N2H8CuC4O5 (P212121, 80 atoms per cell, 206 K, diffraction) by measurement -> conventional cell volume 764.9 Å³, or 9.56 Å³ per atom
Ca3Si4Ir4 (I-43m, 22 atoms per cell, diffraction) by measurement -> conventional cell volume 408 Å³, or 18.55 Å³ per atom
KIO4 (I41/a, 24 atoms per cell, diffraction) by measurement -> conventional cell volume 419.7 Å³, or 17.49 Å³ per atom
LiLa2RuO6 (P21/c, Z = 2, diffraction) by measurement -> conventional cell volume 244 Å³, or 12.20 Å³ per atom
Sm(OH)3 (P63/m, 14 atoms per cell, diffraction structure determination) by measurement -> conventional cell volume 129.3 Å³, or 9.24 Å³ per atom
Zr3Sn (Pm-3n, 8 atoms per cell, diffraction) by measurement -> conventional cell volume 178.5 Å³, or 22.31 Å³ per atom
TiFe2 (MgZn2 type, P63/mmc, Z = 4) by measurement -> conventional cell volume 153.5 Å³, or 12.79 Å³ per atom
C8H9IO2 (Cmc21, Z = 4, 296 K, diffraction) by measurement -> conventional cell volume 920.6 Å³, or 11.51 Å³ per atom
Pd5InAs (P4/mmm, Z = 1, powder XRD) by measurement -> conventional cell volume 111.1 Å³, or 15.86 Å³ per atom
ErNiC2 (Amm2, Z = 2, polycrystal, 295 K, powder XRD) by measurement -> conventional cell volume 95 Å³, or 11.87 Å³ per atom
Lu2FeGa8 (Ho2CoGa8 type, P4/mmm, 11 atoms per cell) by measurement -> conventional cell volume 193.6 Å³, or 17.60 Å³ per atom
CsDyH2C2SO9 (P21/c, 64 atoms per cell, 273 K, diffraction) by measurement -> conventional cell volume 862.8 Å³, or 13.48 Å³ per atom
InFeZn2O5 ((1,2)-type, P63/mmc, Z = 2) by measurement -> conventional cell volume 214 Å³, or 11.89 Å³ per atom
La4Ga6O15 (Ima2, Z = 4, 293 K, diffraction) by measurement -> conventional cell volume 1354 Å³, or 13.54 Å³ per atom
VInSe2O8 (Pm, 24 atoms per cell, 200 K, diffraction) by measurement -> conventional cell volume 333.5 Å³, or 13.89 Å³ per atom
BaTiS3 (BaNiO3 type, P63/mmc, 10 atoms per cell, hexagonal axes, may be orthorhombic) by measurement -> conventional cell volume 228.6 Å³, or 22.86 Å³ per atom
Ni21In2P6 (C6Cr23 type, Fm-3m, 116 atoms per cell) by measurement -> conventional cell volume 1372 Å³, or 11.83 Å³ per atom
KZrF5 (P-1, Z = 6, 293 K, diffraction) by measurement -> conventional cell volume 572.9 Å³, or 13.64 Å³ per atom
AgReO4 (I41/a, Z = 4, powder XRD) by measurement -> conventional cell volume 341.1 Å³, or 14.21 Å³ per atom
CaCO3 (hexagonal axes, R-3c, hexagonal axes, 30 atoms per cell, powder, phase in biochar gasified at 600 C, XRD Rietveld refinement) by measurement -> conventional cell volume 368.7 Å³, or 12.29 Å³ per atom
PbFCl (matlockite, P4/nmm, Z = 2) by measurement -> conventional cell volume 122.2 Å³, or 20.36 Å³ per atom
La2Sn5 (Cmmm, Z = 4, 293 K, diffraction) by measurement -> conventional cell volume 775.5 Å³, or 27.70 Å³ per atom
H10PdC6S4O2 (Pbca, 92 atoms per cell, 100 K, diffraction) by measurement -> conventional cell volume 1119 Å³, or 12.16 Å³ per atom
CaAl2O4 (Pnma, 28 atoms per cell, powder, X-ray diffraction) by measurement -> conventional cell volume 264.2 Å³, or 9.44 Å³ per atom